DFT results

According to anisotropic Eliashberg theory in PBEsol, ScRh3 (Pm-3m, no. 221) has a superconducting temperature by anisotropic Eliashberg theory of 0.6 K. According to HSE06, KErTe2 (R-3m, no. 166) (remark: 4f levels left out) has a calculated band gap of 1.97 eV. At the linear response in PBEsol level, Hf2GeAs3 (P-4m2, no. 115) shows an electron-phonon coupling λ of 0.48. At the PBEsol level, TaN (I41md, no. 109) shows a mean electron effective mass of 0.44 electron masses. At the r2SCAN level, LiAu2Sn (Pmmn, no. 59) shows a formation energy of -0.37 eV per atom. According to PBEsol, AlB2-type TiB2 (P6/mmm, no. 191) has a formation energy of -1.13 eV per atom. Experimentally, it has a formation enthalpy of -70 kcal/mol (hexagonal). According to r2SCAN, HfPtSb (F-43m, no. 216) has a bulk modulus of 136 GPa. At the r2SCAN level, wurtzite AlN shows a volume of 10.4 Å³ per atom. As measured, it has a volume of 10.43 Å³/atom (diffraction). According to r2SCAN, GdBe4B (P6/mmm, no. 191) has a density of 5.08 g/cm³, a cohesive energy of 4.29 eV/atom and a states at Fermi level of 0.11 per eV per atom. At the PBEsol level, ScCo3C (Pm-3m) shows a formation energy of -0.36 eV per atom. At the r2SCAN+U level, hexagonal FeInO3 shows a calculated least direct gap of 2.02 eV. At the r2SCAN level, TaP (Fdd2, no. 43) shows a calculated band gap of 0.00 eV. In the lab, TaP (I41md) shows a band gap of 0 eV (metallic, no gap). According to r2SCAN, Pb5S4Te (R-3m, no. 166) has a calculated smallest direct gap of 0.807 eV. According to r2SCAN, Ag2GeO3 (P212121, no. 19) has a mean linear thermal expansion at 300 K in the full quasi-harmonic approximation by r2SCAN of 10.6 10⁻⁶/K, a share of the positive part of the expansion at 300 K that modes with a negative Grüneisen parameter cancel, by r2SCAN of 1 % and a thermal expansion along the least expanding axis at 300 K by r2SCAN of -2.3 10⁻⁶/K. At the HSEsol level, Cs2BiInCl6 (Fm-3m) shows a calculated least direct gap of 1.54 eV, a density of 3.73 g/cm³ and an energy above competing phases of 92 meV/atom. At the r2SCAN+rVV10 level, Zn3PoBr4 (Cm, no. 8) shows a formation energy of -0.77 eV per atom. At the VASP (LDA) level, P-doped Ge (80 nm, 2×10²⁰ cm⁻³) on Ga-doped Ge (5×10¹⁷ cm⁻³) annealed for 1300 s at 650 °C shows an active dopant at the surface of 3.31 10¹⁹ cm⁻³. According to PBEsol, rhombohedral Al4C3 (R-3m, no. 166) (16 GPa) has an elastic constant C33 of 471.7 GPa, an elastic constant C44 of 111.6 GPa, a Poisson's ratio (Hill average) of 0.262, a longitudinal speed of sound in a polycrystal of 11.04 km/s, a transverse speed of sound in a polycrystal of 6.269 km/s and an elastic Debye temperature of 945.6 K. At the PBEsol level, a neutral C vacancy in BaC2N2S2 (C2/c) (28-atom cell) shows a calculated gap between filled and empty levels of 1.065 eV. According to PBEsol, SrGaGeH (P3m1, no. 156) has a lattice constant a of 4.198 Å, a lattice constant c of 4.858 Å, a density of 5.174 g/cm³, a mean distance to the nearest neighbour of 2.111 Å, a shortest distance from Ga to its first shell of neighbours of 1.747 Å and a longest distance from Ga to its first shell of neighbours of 1.747 Å. According to r2SCAN+U, GdAlWO6 (P312, no. 149) (remark: the magnetic order is undecided) has a net magnetic moment of 0.78 μB per atom. At the r2SCAN level, BaCaIrH5 (P4/nmm, no. 129) shows an electronic permittivity by r2SCAN of 7.36. According to a learned potential, on a structure that the potential relaxed and DFT didn't, Cs2La3YCl14 (Cmcm, no. 63) has a volume by a learned potential, on a structure that it relaxed and DFT didn't of 28.83 Å³ per atom, a formation energy by a learned potential, on a structure that it relaxed and DFT didn't of -2.658 eV per atom and an energy above rivals by a learned potential, on a structure that it relaxed and DFT didn't of 52 meV per atom. At the r2SCAN+rVV10 level, Y2SiCl2 (R-3m, no. 166) shows a density of 3.52 g/cm³, an energy above competing phases of -16 meV/atom and a cohesive energy of 5.09 eV/atom. According to LDA, BAlN2 (Pmc21, no. 26) (remark: doubtful) has a hole mass (harmonic mean over directions) of 0.928 m_e. At the r2SCAN level, Y5In2As (Amm2, no. 38) shows a density of 5.62 g/cm³, an energy above competing phases of 48 meV/atom, a cohesive energy of 4.31 eV/atom and a states at Fermi level of 0.56 per eV per atom. According to PBE, Ni2ZrSn (Fm-3m) has a density of 8.63 g/cm³, an energy above competing phases of 51 meV/atom, a cohesive energy of 5.22 eV/atom and a states at Fermi level of 0.55 per eV per atom. Experimentally, it has a density of 8.82 g/cm³ (MnCu2Al type (Heusler), X-ray density, X-ray powder diffraction). At the r2SCAN level, CuRhO2 (P63/mmc, no. 194) shows a net magnetic moment of 0.00 μB per atom. At the HSE06 level, YInSe3 (R3m) shows a calculated band gap of 1.49 eV. According to PBE, Ag2Al3 (P-3m1, no. 164) has a density of states within about 0.4 eV of the Fermi level of 0.327 states/eV per atom. According to PBEsol, NaInS2 (R-3m, no. 166) has a bulk modulus of 51 GPa. According to HSE06, Y2CBr2 (P-3m1, no. 164) has a calculated least direct gap of 1.64 eV.